With MACE-MPA-0+D3(BJ) (machine-learned potential), we obtain for ordered In0.8Al0.2N (I-4m2) a V/N of 14.5 Å3/atom.
Calculations on rock-salt HfC (Fm-3m) with DFT-HSE06 yield a V/N of 12.5 Å3/atom.
With PET-OMAD-S (machine-learned potential), we obtain for Sc5Rh4Sn (P4/mmm) a V/N of 17.4 Å3/atom.
Calculations on SrGeAs2O8 (C2/m) with MACE-MPA-0 (machine-learned potential) yield a V/N of 13.9 Å3/atom.
With DFT (LDA), we obtain for BaCaO2 (P4/mmm) a V/N of 17.1 Å3/atom.
Calculations on Y2ZnGa2 (C2/m) with DFT-r2SCAN yield a V/N of 21.3 Å3/atom.
With DFT-r2SCAN, we obtain for AgIrS2 (P63/mmc) a V/N of 19.6 Å3/atom.
Calculations on ordered InP0.5As0.25Sb0.25 (P-4m2) with DFT (LDA) yield a V/N of 27.4 Å3/atom.
With DFT-HSE06, we obtain for Co6MgTa (P4/mmm) a V/N of 12.7 Å3/atom.
Calculations on Na2InGaTe4 (I-4) (at 8 GPa) with r2SCAN+SOC yield a V/N of 27.2 Å3/atom.
With DFT-r2SCAN, we obtain for Fe3MnN3O2 (P3m1) a V/N of 11.2 Å3/atom.
Calculations on B2BaNRh2 (I4/mmm) with DFT-r2SCAN yield a V/N of 13.3 Å3/atom.
Calculations on Cu3Ga2Pd4 (P-3m1) with DFT-r2SCAN yield a V/N of 13.5 Å3/atom.
Measurements on MnO3Y (P63cm) find a volume of 12.49 Å³/atom (diffraction). With r2SCAN+U, we obtain for h-MnO3Y (P63cm) a V/N of 12.4 Å3/atom.
Calculations on HfMn2As2 (I4/mmm) with DFT-r2SCAN yield a V/N of 14.7 Å3/atom.
Calculations on Al2PtRhTi2 (P-6m2) with OFR2 yield a V/N of 14.8 Å3/atom.